Calculated properties

crystal & symmetry & measured & functional & result \\
\hline
cubic K2PtBr6 & Fm-3m & - & hybrid DFT (HSE06) & calculated least direct gap 2.12 eV \\
NbIBr3 & Immm, orthorhombic & - & hybrid DFT (HSE06) & calculated least direct gap 1.80 eV \\
CuBi2O2Br3 & P-4, tetragonal & - & hybrid DFT (HSE06) & calculated least direct gap 2.03 eV; calculated band gap with spin-orbit coupling 1.23 eV \\
RbReO4 & I41/amd & - & hybrid DFT (HSE06) & calculated least direct gap 5.74 eV \\
NaAg4GaO4 & C2221 & - & hybrid DFT (HSE06) & calculated least direct gap 1.62 eV \\
PbSn(CN2)2 & Pmc21 & - & hybrid DFT (HSE06) & calculated least direct gap 2.47 eV \\
LiRbS & P4/nmm, tetragonal & - & hybrid DFT (HSE06) & calculated least direct gap 3.91 eV \\
CoAgCl2 & P-3m1, trigonal & - & hybrid DFT (HSE06) & calculated least direct gap 1.39 eV \\
Tl3IBr2 & Cmcm & - & hybrid DFT (HSE06) & calculated least direct gap 2.33 eV \\
SnCu2Tl2Se4 & C222, orthorhombic & - & hybrid DFT (HSE06) & calculated least direct gap 1.31 eV; density 6.68 g/cm³ \\
AgNa2P & Cmcm, orthorhombic & - & HSEsol & calculated least direct gap 1.23 eV; density 3.62 g/cm³; energy above competing phases -59 meV/atom \\
K2AgNbO4 & Amm2 & - & hybrid DFT (HSE06) & calculated least direct gap 3.70 eV \\
Fe2Mn5S8 & I-4m2, tetragonal & - & DFT (r2SCAN) & calculated least direct gap 0.79 eV \\
Ba2CsI5 & P2_1/c, monoclinic & - & hybrid DFT (HSE06) & calculated least direct gap 4.63 eV \\
Cr2Mn2NiSe6 & R3, rhombohedral & - & DFT (r2SCAN) & calculated least direct gap 0.44 eV \\
K2Ni3Se4 & Fmmm & - & hybrid DFT (HSE06) & calculated least direct gap 1.90 eV \\
Mo2WSe6 & P-6m2, hexagonal & - & hybrid DFT (HSE06) & calculated least direct gap 1.68 eV \\
Al2GeS4 & P-3m1 & - & hybrid DFT (HSE06) & calculated least direct gap 2.64 eV \\
Cu2LiAsSe4 & I-4, tetragonal & - & hybrid DFT (HSE06) & calculated least direct gap 0.76 eV \\
PtMgI6 & P312, trigonal & - & hybrid DFT (HSE06) & calculated least direct gap 1.85 eV \\
chalcopyrite GaAgTe2 & - & band gap = 1.32 eV & hybrid DFT (HSE06) & calculated least direct gap 1.18 eV \\
K4WZnP4 & I222 & - & DFT (PBE) & calculated least direct gap 0.76 eV \\
HfCs2F6 & P-3m1, trigonal & - & PBE0 & calculated least direct gap 10.15 eV; density 5.02 g/cm³; energy above competing phases -43 meV/atom \\
YKO2 & R-3m, rhombohedral & - & DFT (r2SCAN) & calculated least direct gap 4.78 eV \\
PbF4 & I4/mmm, tetragonal & density = 6.7 g/cm³ (293 K) & r2SCANh & calculated least direct gap 4.08 eV; density 6.47 g/cm³ \\
Rb4Sn9 & I4mm & - & hybrid DFT (HSE06) & calculated least direct gap 1.85 eV \\
VThN3 & R3c, rhombohedral & - & hybrid DFT (HSE06) & calculated least direct gap 2.13 eV \\
Sc2Ba3O5Cl2 & I4/mmm, tetragonal & - & r2SCAN0 & calculated least direct gap 6.50 eV; density 5.01 g/cm³; energy above competing phases -15 meV/atom \\
PbSrF6 & R-3, rhombohedral & - & DFT (r2SCAN) & calculated least direct gap 3.78 eV \\
PbSnO3 & P6322 & PbSnO3 (Fd-3m): band gap = 2.8 eV (powder, UV-vis diffuse reflectance) & hybrid DFT (HSE06) & calculated least direct gap 4.22 eV \\
antifluorite Rb2Te & Fm-3m & - & hybrid DFT (HSE06) & calculated least direct gap 2.85 eV \\
Pb9Cs4 & R32, rhombohedral & - & hybrid DFT (HSE06) & calculated least direct gap 1.31 eV \\